Task: estimate the DFT-HSE06 result for a neutral Rh monovacancy (site 3 of 3) in Rh₅Pt₂ (I4/mmm) (35-atom cell, Rh-rich) (remark: doubtful: it includes the strain energy of another functional's geometry).
Answer: energy of formation 2.1 eV

Q: What does r2SCAN+rVV10 give for Hf2Se3S (P-3m1) (at 300 K)?
A: The median phonon mean free path for heat conduction is 99 nm, the median speed of heat-carrying phonons is 2.6 km s⁻¹ and the median lifetime of the phonons responsible for heat conduction is 35 ps.

Q: What does r2SCAN + spin-orbit coupling give for Na₃LiNiRuO₆ (C2)?
A: The orbital magnetic moment of nickel with spins along the b axis is 0.055 μB.

Q: What does DFT-r2SCAN give for ZrNi₁₂In₃ (P4/mmm)?
A: The average Bader volume of Zr is 11.9 Å³, the average Bader volume of Ni is 12.4 Å³ and the average Bader volume of In is 14.1 Å³.

Task: estimate the DFT-r2SCAN result for ScPdCuIn (F-43m).
Answer: imaginary part of the interband dielectric function at 3 eV 7.9 and imaginary part of the interband dielectric function at 5 eV 9.2

Task: estimate the r2SCAN+rVV10 result for dilithium naphthalenedicarboxylate (C₁₂H₆Li₂O₄) (P2₁/c).
Answer: elastic modulus c11 148 GPa, elastic modulus c12 43.1 GPa, elastic modulus c13 34.0 GPa, elastic modulus c22 60.9 GPa, elastic modulus c23 25.0 GPa and elastic modulus c33 26.4 GPa

Task: estimate the DFT-r2SCAN result for the (111) surface plane of Fe₇Si (Pm-3).
Answer: work function Φ 3.9 eV

Task: estimate the r2SCAN with HSE06 band edges result for a H interstitial defect in silicon dicarbodiimide (Si(CN₂)₂) (Pn-3m) (remark: The perfect crystal gains by a distortion that a defect or a carrier set off in another calculation, so it is probably unstable at 0 K, and these numbers are for the undistorted form).
Answer: unpaired-spin count for q = +1 0.00, unpaired-spin count for q = 0 1 and unpaired-spin count for q = -1 0.00

Q: What does DFT-r2SCAN give for Fe₅Co₂ (R-3m)?
A: The bulk modulus K is 196 GPa.

Task: estimate the DFT-r2SCAN result for ErGa₃ (Pm-3m) (remark: 4f moments left out).
Answer: net magnetization 0.0 μB/atom

Q: What does r2SCAN + spin-orbit coupling give for electrons in tetradymite-type Bi2Te2Se (R-3m) (remark: The undoped crystal's own electrons and holes change the coefficient by 10 μV/K or more up to 10¹⁸ per cm³ at 300 K, up to 10¹⁹ at 600 K and up to 10²⁰ at 900 K, and the second set's often at heavier doping and lower temperature too. Those values hang on the gap, and on giving electrons and holes the same relaxation time. r2SCAN usually makes a gap too narrow. HSE06 gives these bands a gap of 0.27 eV)?
A: The S at carrier concentration 1e+18 cm⁻³ and T = 600 K is -43 μV/K, the S at carrier concentration 1e+19 cm⁻³ and T = 600 K is -167 μV/K and the S at carrier concentration 1e+20 cm⁻³ and T = 600 K is -97 μV/K.

Task: estimate the DFT-r2SCAN result for Sc₆N₅F (C2/m).
Answer: surface energy γ of the lowest-energy face in its most stable termination 1.50 J/m2 and work function of the most stable termination of the lowest-energy surface 2.28 eV

Task: estimate the DFT-r2SCAN result for Heusler NbRu₂Al (+1.5% uniaxial strain along [111]).
Answer: min. optical phonon freq. at Γ (imag. as negative) 196.2 cm⁻¹

Task: estimate the DFT-r2SCAN result for Ca₃Au₄Ge₂ (C2/m).
Answer: free-carrier plasma energy without interband screening 3.88 eV, unscreened plasma energy (minimum over polarisation directions) 2.78 eV, lowest bulk plasmon energy 12.02 eV, plasmonic quality factor −ε1/ε2 at 633 nm 0.21, total solar absorptance of an opaque surface 42 % and luminous transmittance T_lum for a 10 nm thin film 32 %

Q: What does r2SCAN with HSE06's shift give for amorphous Te-Ga (10 at.% Ga, balance Te) (remark: a learned potential made the glass)?
A: The refractive index at 1550 nm is 4.661.

Q: What does r2SCAN shifted to the HSE06 gap give for CrThSe3 (Pnma)?
A: The theoretical absorption onset relative to the band gap is 0.32 eV, the photon energy at which the direct absorption coefficient reaches 10 μm⁻¹ is 2.09 eV, the absorption coefficient at 589 nm from direct transitions is 11 per μm and the ideal solar cell efficiency for a 0.5 μm thick absorber with direct absorption only is 19.6 %.

Q: What does r2SCAN+U give for Ca₅MnO₆ (C2/m) (at 300 K)?
A: The κ_lat (a axis) is 4.6 W/m·K, the κph ∥ b is 6.4 W/m·K and the c-axis lattice thermal conductivity is 5.1 W/m·K.

Q: What does DFT-r2SCAN give for Y₅ScAl₆ (Immm)?
A: The lightness in the CIE L*a*b* color space is 82, the CIE 1976 a* coordinate is -1, the b* is 1 and the chroma (C*ab) is 1.

Q: What does DFT-r2SCAN give for YAu6In2 (C2/m)?
A: The DOS at the Fermi level is 0.33 per eV per atom.

Q: What does DFT-r2SCAN give for ZrPt₄Ga₆ (P-6m2) (elements: Ga and Pt)?
A: The lowest E_f(Ga_Pt + Pt_Ga) is 0.92 eV.

Task: estimate the DFT-r2SCAN result for CaSiTeO₆ (P312).
Answer: frequency of the highest phonon mode 827 cm⁻¹, highest zone-centre LO frequency 827 cm⁻¹, average phonon frequency ⟨ω⟩ 449 cm⁻¹, Debye temperature from the mean lattice vibrational frequency 861 K, largest phonon band gap 31 cm⁻¹ and vibrational zero-point energy 83.5 meV per atom

Q: What does DFT-r2SCAN give for Zr₃NbAl₂ (P-3m1)?
A: The Nb-site Vzz is 5.57 ×10²¹ V/m², the niobium electric field gradient (EFG) asymmetry parameter is 0.00, the abs(CQ) for Nb is 43.1 MHz, the highest Nb NQR frequency is 7.19 MHz, the Al-site Vzz is 0.45 ×10²¹ V/m² and the aluminum electric field gradient (EFG) asymmetry parameter is 0.00.

Task: estimate the r2SCAN+rVV10 with HSE06 band edges result for interstitial Mg in Y2MgSe4 (Fd-3m) (in the growth that favours it most) (remark: further charges may be stable).
Answer: formation energy at the VBM for charge state +2 -2.73 eV, formation energy at the VBM for charge state +1 -0.70 eV and formation energy at the VBM for charge state 0 1.43 eV

Q: What does AFQMC on the volume (with the RPA's size correction) give for Rb₃YF₆ (I4/mmm)?
A: The B0 (AFQMC) is 19.9 GPa, the AFQMC equilibrium volume is 23.18 A^3/atom and the AFQMC volume correction is -1.3 %.
In the lab, it shows a volume of 20.16 Å³/atom (diffraction).